First-principles data

Q: What does DFT-r2SCAN give for monoclinic C2CaO8Zn3 [No. 11]?
A: The crystal density is 4.52 g cm⁻³, the ΔE vs. competing phases is 203 meV per atom and the cohesive energy is 4.87 eV per atom.

Q: What does DFT-r2SCAN give for cubic barium ytterbium niobium oxide Ba2YbNbO6 [No. 225]?
A: The crystal density is 7.13 g cm⁻³, the ΔE vs. competing phases is -76 meV per atom and the cohesive energy is 6.26 eV per atom.

Q: What does DFT-r2SCAN give for orthorhombic FHLi2 [No. 26]?
A: The crystal density is 1.41 g cm⁻³, the ΔE vs. competing phases is 47 meV per atom and the cohesive energy is 3.37 eV per atom.

Task: estimate the DFT-r2SCAN result for β-Sn.
Answer: crystal density 7.15 g cm⁻³, cohesive energy 3.13 eV per atom and DOS at EF 0.44 per eV per atom
Experiment gives it a density of 7.29 g/cm³ (white tin, 288 K) and a cohesive energy of 3.12 eV per atom (0 K).

Task: estimate the r²SCAN+rVV10 result for orthorhombic strontium lanthanum iodide SrLaI3 [No. 36].
Answer: crystal density 5.36 g cm⁻³ and cohesive energy 3.63 eV per atom

Task: estimate the DFT-r2SCAN result for Zr6Ta3Mo2C9 [I4/mmm].
Answer: crystal density 9.04 g cm⁻³, ΔE vs. competing phases 24 meV per atom, cohesive energy 7.71 eV per atom and DOS at EF 0.21 per eV per atom

Q: What does r²SCAN+rVV10 give for trigonal barium lead chloride BaPb2Cl6 [No. 143]?
A: The crystal density is 5.34 g cm⁻³, the ΔE vs. competing phases is 13 meV per atom and the cohesive energy is 3.78 eV per atom.

Q: What does r²SCAN+rVV10 give for cubic potassium nickel chloride K2NiCl6 [No. 225]?
A: The crystal density is 2.72 g cm⁻³ and the cohesive energy is 2.91 eV per atom.

Task: estimate the DFT-r2SCAN result for tetragonal strontium silver zirconium fluoride SrAg2ZrF8 [No. 139].
Answer: crystal density 5.25 g cm⁻³, ΔE vs. competing phases 46 meV per atom and cohesive energy 4.81 eV per atom

Task: estimate the DFT-r2SCAN result for hexagonal BMo3Si2Ti3 [No. 189].
Answer: crystal density 6.51 g cm⁻³, cohesive energy 5.76 eV per atom and DOS at EF 0.61 per eV per atom

Q: What does r²SCAN+rVV10 give for monoclinic cesium aluminum antimonide Cs6AlSb3 [No. 11]?
A: The crystal density is 4.54 g cm⁻³, the ΔE vs. competing phases is -51 meV per atom and the cohesive energy is 2.32 eV per atom.

Q: What does r²SCAN+rVV10 give for monoclinic BrI3Nb [No. 14]?
A: The crystal density is 5.33 g cm⁻³, the ΔE vs. competing phases is 35 meV per atom and the cohesive energy is 3.19 eV per atom.

Task: estimate the DFT-PBEsol result for YPb3 [Pm-3m].
Answer: crystal density 10.62 g cm⁻³, nearest-neighbor distance averaged over all atoms 3.399 angstrom, lattice parameter a 4.807 angstrom and mean distance between the lead site and the 12 closest atoms 3.399 angstrom
When it is measured, a = 4.814 Å (diffraction).

Q: What does r²SCAN+rVV10 give for orthorhombic BrCoS [No. 59]?
A: The crystal density is 4.84 g cm⁻³, the ΔE vs. competing phases is 63 meV per atom and the cohesive energy is 3.69 eV per atom.

Q: What does DFT-r2SCAN give for orthorhombic CCr3Ge [No. 63] (NM calculation)?
A: The crystal density is 7.26 g cm⁻³, the cohesive energy is 4.28 eV per atom and the DOS at EF is 1.21 per eV per atom.

Q: What does DFT-r2SCAN give for LiNO3 [R-3c]?
A: The crystal density is 2.42 g cm⁻³, the ΔE vs. competing phases is -268 meV per atom and the cohesive energy is 4.01 eV per atom.
In the lab, LiNO3 (R-3c) shows a density of 2.4 g/cm³ (298 K).

Task: estimate the DFT-r2SCAN result for orthorhombic BiClS2Zn [No. 62].
Answer: crystal density 5.72 g cm⁻³, ΔE vs. competing phases 80 meV per atom and cohesive energy 2.97 eV per atom

Q: What does DFT-r2SCAN give for triclinic HO7RbSe2Zn2 [No. 2]?
A: The crystal density is 4.10 g cm⁻³, the ΔE vs. competing phases is -8 meV per atom and the cohesive energy is 3.71 eV per atom.

Task: estimate the DFT-r2SCAN result for IrS2 [Pnma].
Answer: crystal density 8.12 g cm⁻³, ΔE vs. competing phases 91 meV per atom, cohesive energy 4.77 eV per atom and DOS at EF 0.59 per eV per atom
In the lab, IrS2 (orthorhombic, Pnma) shows a density of 8.43 g/cm³.

Q: What does DFT-HSE06 give for tetragonal barium silver arsenide BaAg2As2 [No. 139]?
A: The crystal density is 7.08 g cm⁻³ and the ΔE vs. competing phases is -2 meV per atom.

Q: What does r²SCAN+rVV10 give for trirutile-type F6LiV2?
A: The crystal density is 3.74 g cm⁻³, the ΔE vs. competing phases is -23 meV per atom, the cohesive energy is 5.12 eV per atom and the DOS at EF is 0.30 per eV per atom.

Task: estimate the DFT-PBE result for rhombohedral barium uranium antimonide Ba3USb3 [No. 161].
Answer: crystal density 6.36 g cm⁻³, ΔE vs. competing phases 84 meV per atom, cohesive energy 3.65 eV per atom and DOS at EF 0.25 per eV per atom

Task: estimate the DFT-PBE result for 3R-AgNiO2.
Answer: crystal density 7.06 g cm⁻³, ΔE vs. competing phases -22 meV per atom, cohesive energy 3.96 eV per atom and DOS at EF 0.46 per eV per atom

Q: What does DFT-r2SCAN give for tetragonal copper antimonide Cu2Sb [No. 129]?
A: The crystal density is 8.53 g cm⁻³, the cohesive energy is 3.41 eV per atom and the DOS at EF is 0.273 per eV per atom.
As measured, it has a density of 8.42 g/cm³ (cuprostibite, calculated from cell, natural mineral, X-ray).